DFT results

rhombohedral Co2 O12 S3 (space group R3̄c, no. 167) was studied in r²SCAN+U, where its energy above hull equals 42 meV/atom and its density equals 3.09 g/cm³. Within r²SCAN, orthorhombic Ge1 Pd2 Sr2 (space group Fdd2, no. 43) is found to have a colour CIELAB (L*) of 77, a colour CIELAB (a*) of 2, a colour CIELAB (b*) of 9 and a colour CIELAB (C*) of 9. Mo2O3(PO4)2 (space group Fmm2) (temperature: 300) was studied in Boltzmann equation in r²SCAN+U, where its mean lattice thermal conductivity in r2SCAN+U at 300 K equals 1.56 W/(m K), its lattice thermal conductivity in its worst direction at 300 K by the Boltzmann equation in r2SCAN+U equals 1.07 W/(m K), its ratio of the best direction's lattice thermal conductivity to the worst's at 300 K by the Boltzmann equation in r2SCAN+U equals 2.21, its mean width of the phonons, as a share of their frequency, at 300 K by the Boltzmann equation in r2SCAN+U equals 7.49 % and its share of the lattice thermal conductivity that is tunnelling between modes at 300 K by the Boltzmann equation in r2SCAN+U equals 39.63 %. Within LDA, BaSrPtGe (space group R3m) is found to have a density of states within about 0.2 eV of the Fermi level of 0.627 states/eV per atom and a mean Fermi velocity of 2.818 10⁵ m/s. rhombohedral B₄C was studied in vdW-DF2, where its isotropic shear modulus equals 187 GPa, its isotropic Young's modulus equals 434 GPa, its isotropic Poisson's ratio equals 0.162, its elastic constant C11 equals 491 GPa, its elastic constant C12 equals 86.3 GPa and its elastic constant C13 equals 63.8 GPa. Experimentally, it has a shear modulus of 188 GPa (ceramic, hot-pressed, 99.6% dense, resonance frequency), a Young's modulus of 457 GPa (polycrystal, 295 K, ultrasonic pulse-echo overlap) and a Poisson's ratio of 0.207 (B4C type). Within r²SCAN, Y2Rh5Zn2In (space group P4/mbm) is found to have an interband ε2 (3 eV) of 11 and an interband ε2 (5 eV) of 8.1. Within PET-OMat-S (machine-learned potential), SrMgAu2Ga2 (space group P-3m1) (remark: without LO-TO splitting) is found to have a top optical phonon of 202 cm-1. Within r²SCAN with HSE06 band edges, O vacancy in brannerite-type ZnV2O6 (space group C2/m) (site 4i at 0.31 0 0.43, in the growth that favours it most) (remark: further charges may be stable) is found to have a formation energy with Fermi level in mid gap of 0.22 eV.